| Crystal | Symmetry | System | experiment | Functional | Remark | Result |
|---|---|---|---|---|---|---|
| Ca2OsO6 | P42/mnm, no. 136 | - | - | DFT-r2SCAN | - | S_vib at 50 K 14.4 J/(mol K); S_vib at 100 K 49.5 J/(mol K); S_vib at 200 K 121.5 J/(mol K); S_vib at 298 K 182.7 J/(mol K); S_vib at 600 K 316.8 J/(mol K); S_vib at 1000 K 425.7 J/(mol K) |
| Y2In3Sn3 | Pmmm, no. 47 | - | - | DFT-r2SCAN | - | energy above the hull (EAH) 27 meV atom⁻¹; atomisation energy per atom 3.63 eV/atom; DOS at the Fermi level 0.43 per eV per atom; unrenormalized Sommerfeld coefficient γ0 8.16 mJ/(mol K²); density ρ 7.21 g/cm^3; heat of formation with spin-orbit effects included -0.479 eV/atom |
| InGa2AlO6 | Pna21 | - | - | a learned potential, harmonic, on a structure that the potential relaxed and DFT didn't | - | MLIP ratio of the top to the bottom of the first phonon gap (1 if gapless) 1; ZPE (MLIP) 75.9 meV atom⁻¹; vibrational entropy at 298 K from a machine-learning potential 167 J/(mol K) |
| ZrNi6Ge6 | P6/mmm | - | - | PBEsol+DMFT | - | γel 24.70 mJ/(mol K²) |
| Pd3SnTe | Pmc21 | - | - | DFT-r2SCAN | - | energy above the hull (EAH) 91 meV atom⁻¹; atomisation energy per atom 3.94 eV/atom; DOS at the Fermi level 0.45 per eV per atom; unrenormalized Sommerfeld coefficient γ0 5.30 mJ/(mol K²); density ρ 9.30 g/cm^3; heat of formation with spin-orbit effects included -0.366 eV/atom |
| Ba2OSe | Pnma, no. 62 | - | - | r²SCAN+rVV10 | - | S_vib at 50 K 29.2 J/(mol K); S_vib at 100 K 69.6 J/(mol K); S_vib at 200 K 126.4 J/(mol K); S_vib at 298 K 163.2 J/(mol K); S_vib at 600 K 231.2 J/(mol K); S_vib at 1000 K 281.6 J/(mol K) |
| Zr6Ni20P13 | P-6 | - | - | r²SCAN, quasi-harmonic to first order, at constant pressure, with the electrons' part, if any | - | r2SCAN isobaric heat capacity at 300 K 893 J/(mol K) |
| LiBe4H5(BH4)4 | P-4, no. 81 | - | - | r²SCAN, harmonic, at constant volume | - | harmonic phonon specific heat Cph at 298 K using the r2SCAN functional 285 J/(mol K) |
| Pd2PtCu | Cmcm | - | - | DFT-r2SCAN | - | energy above the hull (EAH) 42 meV atom⁻¹; atomisation energy per atom 4.50 eV/atom; DOS at the Fermi level 1.25 per eV per atom; unrenormalized Sommerfeld coefficient γ0 11.80 mJ/(mol K²); density ρ 13.71 g/cm^3; heat of formation with spin-orbit effects included -0.064 eV/atom |
| Cs2YbCl4 | I4/mmm | - | - | r²SCAN+rVV10 | - | heat capacity Cv at 50 K 101.5 J/(mol K); heat capacity Cv at 100 K 142.1 J/(mol K); heat capacity Cv at 200 K 163.8 J/(mol K); heat capacity Cv at 298 K 169.4 J/(mol K); heat capacity Cv at 600 K 173.6 J/(mol K); heat capacity Cv at 1000 K 174.3 J/(mol K) |
| Hf5Zr7Fe2Ni2 | C2 | - | - | PBEsol+DMFT | - | γel 51.81 mJ/(mol K²) |
| Li2MoO3(TeO3) | P21/c, no. 14 | - | - | DFT-r2SCAN | - | heat capacity Cv at 50 K 29 J/(mol K); heat capacity Cv at 100 K 76 J/(mol K); heat capacity Cv at 200 K 148 J/(mol K); heat capacity Cv at 298 K 186 J/(mol K); heat capacity Cv at 600 K 228 J/(mol K); heat capacity Cv at 1000 K 241 J/(mol K) |
| BaOs2Si2 | Fddd, no. 70 | - | - | DFT-r2SCAN | - | energy above the hull (EAH) 0.0 meV atom⁻¹; atomisation energy per atom 6.07 eV/atom; DOS at the Fermi level 0.25 per eV per atom; unrenormalized Sommerfeld coefficient γ0 2.90 mJ/(mol K²); density ρ 9.30 g/cm^3; heat of formation with spin-orbit effects included -0.521 eV/atom |
| SrNiP2 | Cmcm | - | - | DFT-r2SCAN | - | energy above the hull (EAH) 55 meV atom⁻¹; atomisation energy per atom 4.16 eV/atom; DOS at the Fermi level 0.33 per eV per atom; unrenormalized Sommerfeld coefficient γ0 3.16 mJ/(mol K²); density ρ 4.93 g/cm^3 |
| rock-salt lithium bromide (LiBr) | - | - | heat capacity 49.8 J/(mol K) (298 K) | DFT-r2SCAN | - | heat capacity Cv at 50 K 18.0 J/(mol K); heat capacity Cv at 100 K 34.2 J/(mol K); heat capacity Cv at 200 K 44.6 J/(mol K); heat capacity Cv at 298 K 47.4 J/(mol K); heat capacity Cv at 600 K 49.2 J/(mol K); heat capacity Cv at 1000 K 49.6 J/(mol K) |
| Ba2YVO6 | Fm-3m | - | - | DFT-r2SCAN | - | S_vib at 50 K 21 J/(mol K); S_vib at 100 K 73 J/(mol K); S_vib at 200 K 171 J/(mol K); S_vib at 298 K 248 J/(mol K); S_vib at 600 K 404 J/(mol K); S_vib at 1000 K 528 J/(mol K) |
| VFeSb | F-43m, no. 216 | - | - | DFT-r2SCAN | - | energy above the hull (EAH) 66 meV atom⁻¹; atomisation energy per atom 4.09 eV/atom; DOS at the Fermi level 0.22 per eV per atom; unrenormalized Sommerfeld coefficient γ0 1.53 mJ/(mol K²); density ρ 7.56 g/cm^3; heat of formation with spin-orbit effects included -0.123 eV/atom |
| amorphous Fe61Y21Si18 | - | - | - | DFT-r2SCAN | a learned potential made the glass | S_vib(300 K) 3.72 k_B per atom; zero-point energy per atom 35.9 meV atom⁻¹ |
| Rh5Co | P4/mmm, no. 123 | uniaxially strained by -3% along [001] | - | PBEsol+DMFT | - | γel 39.906 mJ/(mol K²) |
| Zr4N3 | I4/mmm, no. 139 | - | - | DFT-r2SCAN | - | energy above the hull (EAH) 30 meV atom⁻¹; atomisation energy per atom 6.98 eV/atom; DOS at the Fermi level 0.48 per eV per atom; unrenormalized Sommerfeld coefficient γ0 7.84 mJ/(mol K²); density ρ 6.97 g/cm^3 |
| TaNbSn4 | I422 | - | - | PBEsol+DMFT | - | γel 9.024 mJ/(mol K²) |
| La2PdSi3 | Fmmm | - | - | DFT-r2SCAN | - | energy above the hull (EAH) 0.0 meV atom⁻¹; atomisation energy per atom 5.31 eV/atom; DOS at the Fermi level 0.63 per eV per atom; unrenormalized Sommerfeld coefficient γ0 9.00 mJ/(mol K²); density ρ 5.88 g/cm^3 |
| CoNb | P4/mmm | - | - | PBEsol+DMFT | - | γel 6.114 mJ/(mol K²) |
| Na2Cr2VSe6 | C2/m, no. 12 | - | - | DFT-r2SCAN | - | energy above the hull (EAH) 25 meV atom⁻¹; atomisation energy per atom 3.64 eV/atom; DOS at the Fermi level 0.23 per eV per atom; unrenormalized Sommerfeld coefficient γ0 5.9 mJ/(mol K²); density ρ 4.61 g/cm^3 |
| Ag3Ni(PO4)2 | C2/m, no. 12 | - | - | r²SCAN+U | - | energy above the hull (EAH) 21 meV atom⁻¹; DOS at the Fermi level 0.26 per eV per atom; unrenormalized Sommerfeld coefficient γ0 8.7 mJ/(mol K²); density ρ 5.81 g/cm^3 |
| Cr2(CN2)3 | R-3c | - | - | DFT-r2SCAN | - | S_vib at 50 K 6 J/(mol K); S_vib at 100 K 25 J/(mol K); S_vib at 200 K 87 J/(mol K); S_vib at 298 K 145 J/(mol K); S_vib at 600 K 283 J/(mol K); S_vib at 1000 K 404 J/(mol K) |
| cubic titanium disulphide (TiS2) | - | - | TiS2 (C6 (CdI2 type), P-3m1): linear thermal expansion coefficient 9.6 10⁻⁶/K (along a, 298 K, near-stoichiometric, slightly Ti-rich); TiS2 (P-3m1): heat capacity 67.35 J/(mol K) (298.15 K, adiabatic calorimetry); TiS2 (hexagonal, P-3m1): standard entropy 78.2 J/(mol K) (298 K) | DFT-PBEsol | - | minimum optical phonon frequency ω_min at the Γ point (imaginary modes negative) 77.54 cm⁻¹; coefficient of linear expansion at 300 K averaged over the three principal axes 14.91 10⁻⁶/K; overall Grueneisen parameter (T = 300 K) 1.213; heat capacity at 300 K under constant pressure 67.74 J/(mol K); S(298.15 K) 76.83 J/(mol K) |
| Pt3Co3Ni4 | P3m1, no. 156 | - | - | PBEsol+DMFT | - | γel 123.9 mJ/(mol K²) |
| Y3Rh2Sn3 | P-62m, no. 189 | - | - | DFT-r2SCAN | - | energy above the hull (EAH) 85 meV atom⁻¹; atomisation energy per atom 4.97 eV/atom; DOS at the Fermi level 0.54 per eV per atom; unrenormalized Sommerfeld coefficient γ0 10.16 mJ/(mol K²); density ρ 7.53 g/cm^3; heat of formation with spin-orbit effects included -0.841 eV/atom |
| ordered Hf0.5Zr1.5SnC | P3m1, no. 156 | - | - | DFT-r2SCAN | - | energy above the hull (EAH) 4 meV atom⁻¹; atomisation energy per atom 6.52 eV/atom; DOS at the Fermi level 0.39 per eV per atom; unrenormalized Sommerfeld coefficient γ0 3.64 mJ/(mol K²); density ρ 8.28 g/cm^3; heat of formation with spin-orbit effects included -0.869 eV/atom |
| La3Al2Sn4 | C2/m, no. 12 | - | - | DFT-r2SCAN | - | energy above the hull (EAH) 66 meV atom⁻¹; atomisation energy per atom 4.19 eV/atom; DOS at the Fermi level 0.52 per eV per atom; unrenormalized Sommerfeld coefficient γ0 10.98 mJ/(mol K²); density ρ 6.15 g/cm^3; heat of formation with spin-orbit effects included -0.636 eV/atom |
| Sr2Ir2Zn | Immm, no. 71 | - | - | DFT-r2SCAN | - | energy above the hull (EAH) 14 meV atom⁻¹; atomisation energy per atom 4.22 eV/atom; DOS at the Fermi level 0.45 per eV per atom; unrenormalized Sommerfeld coefficient γ0 5.30 mJ/(mol K²); density ρ 9.12 g/cm^3; heat of formation with spin-orbit effects included -0.352 eV/atom |